Computed values

crystal; space group; system; method; remark; result; experiment
TlSmW2O8; C2/c; -; r2SCAN shifted to the HSE06 gap; -; "long-wavelength index of refraction 2.21; high-frequency relative permittivity 4.89; n(589 nm) 2.28; Δn (long-wavelength limit) 0.063; birefringence (λ = 589 nm) 0.068; constringence 25"; -
TaB contact on α-Ga2O3(11-20); -; -; r2SCAN with HSE06 band edges; this method failed its lab check; "electron barrier height 0.15 eV; hole barrier height 4.47 eV"; -
BeAl2SiN4; Pna21; -; r²SCAN; -; E_form -1.5 eV per atom; -
CuCoB2O5; P-1; -; r2SCAN+U; -; E_form -1.9 eV per atom; -
C14H28CuN2O12S2; P-1; -; r2SCAN+rVV10; -; "depth of the opposite-spin VBM below the overall VBM 0.01 eV; conduction band edge splitting ΔE_c between spin channels 2.59 eV"; -
TiAs2S6; R3; +1.5% biaxial strain in the (0001) plane, other dimensions held; r2SCAN+D3(BJ); -; frequency of the lowest Γ-point optical mode (negative values denote imaginary frequencies) 99.81 cm⁻¹; -
TiCrMn; Amm2; -; r²SCAN; -; net magnetic moment μ 0.0 Bohr magnetons per atom; -
WNi3; P63/mmc; -; PBEsol+DMFT; -; "max. long-lived d moment (PM state) 0.059 μB; largest equal-time local magnetic moment of any d shell 1.056 μB; mass enhancement factor 1.192"; -
Mg2Rh9Zn; P4/mmm; -; r²SCAN; -; "perceptual lightness L* 89; a* coordinate in CIELAB color space 2; CIELAB b* 2; CIE 1976 a,b chroma 3"; -
tetragonal Rb2TeBr6; -; -; r2SCAN+rVV10; -; "linear pressure coefficient of E_g -143 meV/GPa; theoretical V(dE_g/dV) 2.33 eV; theoretical V(∂E_g^dir/∂V) 1.23 eV; modulus of hydrostatic compression 16.3 GPa"; Rb2TeBr6 (Fm-3m): bulk modulus = 15.2 GPa (by x-ray diffraction under pressure, on a powder)
chalcopyrite CdSiAs2; -; -; TASK; -; theoretical E_g 1.8 eV; band gap = 1.51 eV (chalcopyrite)
La6FeSn2; Fm-3m; -; r²SCAN; -; "5s orbital population per Sn atom (occupied states) 1.4; centre of gravity of the occupied Sn 5s states with respect to the Fermi energy -6.94 eV; 5p orbital population per Sn atom (occupied states) 3.0; centre of gravity of the occupied Sn 5p states with respect to the Fermi energy -1.66 eV"; -
GaVO4; Cmcm; -; r²SCAN; -; "frequency of the strongest Raman-active phonon 949 cm⁻¹; strongest Raman peak area as % of total spectral area 41; absolute Raman efficiency of the dominant peak 400 ×10⁻⁹ per cm per sr; total Raman scattering efficiency S 980 ×10⁻⁹ per cm per sr; average electronic contribution to the dielectric constant 4.14"; -
MgNiSi (010) surface; Pnma; 5.9 Å thick film; TM; -; density of states within about 0.2 eV of the Fermi energy 0.442 states/eV per atom; -
cubic Nb3Sn; -; -; r²SCAN; -; volume per atom 19 Å³ per atom; volume = 18.42 Å³/atom (diffraction)
ordered Rb0.25Na0.75PaO3; Im-3; -; r²SCAN; -; "electric field gradient asymmetry η at the protactinium nucleus 0.00; zz component of the O electric-field-gradient tensor in its principal axis system 0.149 ×10²¹ V/m²; electric field gradient asymmetry η at the oxygen nucleus 0.71; magnitude of the O quadrupole coupling constant 0.092 MHz; frequency of the uppermost O NQR line 0.026 MHz"; -
Bi6MgO8(SO4)2; C2; F replacing O, Wyckoff site 2b, x = 0, y = 0.28, z = 0.5, growth conditions minimizing the defect formation energy; r2SCAN with HSE06 band edges; -; "E_form at the VBM (q = +1) -2.03 eV; E_form at the VBM (q = 0) 1.62 eV; E_form at the VBM (q = -1) 5.29 eV; E_form at the VBM (q = -2) 9.63 eV; E_form at the VBM (q = -3) 13.93 eV"; -
Na6FeBr6Cl2; Fm-3m; -; r2SCAN+U+rVV10; -; maximum spin moment within an atomic sphere 3.67 μB; -
kieserite-type CoSO4·H2O; -; 300 K; r2SCAN+U; -; thermal-conductivity-weighted median phonon group velocity 2.8 km/s; -
Sc3NiPt2Sn3; P-62m; -; r²SCAN; -; "plasma frequency ω_p 3.26 eV; rms band velocity at the Fermi level 5.84 ×10⁵ m/s; ρ_0 × λ 27.8 ×10⁻¹⁶ Ω m²; minimum plasma frequency 1.30 eV; highest plasma frequency ω_p in any direction 5.34 eV; ρλ along the most favorable axis 10.8 ×10⁻¹⁶ Ω m²"; -
rutile SnO2; P42/mnm; -; BEEF-vdW; -; E_form -1.6 eV per atom; formation enthalpy = -577.6 kJ/mol, or -1.995 eV/atom (tetragonal, 298.15 K)
LaRhPt4; Cmmm; -; r²SCAN; -; volume per atom 18 Å³ per atom; -
Bi25VO40; C2; Bi vacancy, 4c site (0.25, 0.05, 0.43), most favorable growth conditions for this defect; r2SCAN with HSE06 band edges; -; defect formation enthalpy with the Fermi energy at midgap 1.27 eV; -
C11H11N3S2; P-1; -; r2SCAN+rVV10; -; "average QTAIM atomic volume of C 10.1 Å³; average QTAIM atomic volume of H 5.9 Å³; average QTAIM atomic volume of N 13.7 Å³; average QTAIM atomic volume of S 28.0 Å³"; -